First-principles data

Q: What does HSE06+BSE give for Al2Si2O7 in C2/m, No. 12 (in the unit cell of Sc2Si2O7)?
A: The BSE refractive index at 589 nm is 1.831.
Experiment gives Al2Si2O7 (high-pressure phase) a refractive index of 1.757 (at 589 nm, mean index, synthesised above about 100 kbar, possible OH content).

Q: What does r2SCAN give for Rh2Si in Fm-3m (spin-orbit: if heavy)?
A: The electrical resistivity of a square nanowire 8 nm wide at 300 K (r2SCAN, with any SOC correction) is 14.1 μΩ·cm.

Task: estimate the r2SCAN result for a rhodium-for-silicon substitution in chalcopyrite MgSiP2 in I-42d, No. 122 (1 in every 10 substituted).
Answer: lattice constant a 5.723 Å, lattice constant c 10.17 Å, mean dopant–neighbour distance over the 4 closest atoms 2.268 Å and atomic volume change ΔΩ/Ω_0 0.180 %

Q: What does vdW-DF3-opt2 give for Ba3GeS5 in Pnma, No. 62?
A: The mean atomic volume is 27.1 Å³/atom.
In experiments on it, the volume is 27.49 Å³/atom (296 K, diffraction).

Q: What does r2SCAN+rVV10 shifted to the HSE06 gap give for K2CdNpSe4 in P2/m?
A: The computed offset of the absorption onset above the band gap is 0.37 eV, the E_onset (direct absorption, α = 10/μm) is 3.06 eV, the direct-transition absorption coefficient α(589 nm) is 1.1 per μm and the photovoltaic efficiency limit of a 0.5 μm film from direct optical transitions is 16.2 %.

Task: estimate the r2SCAN result for Hf2NiGa3 in Cm.
Answer: formation energy from the elements -0.57 eV atom⁻¹

Q: What does HSE06 give for TiInZnF6 in C2/c, No. 15?
A: The size of the largest magnetic moment inside any titanium atomic sphere is 0.73 Bohr magnetons.

Task: estimate the r2SCAN result for Rh4NbHf5 in P4/mmm, No. 123.
Answer: formation energy from the elements -0.72 eV atom⁻¹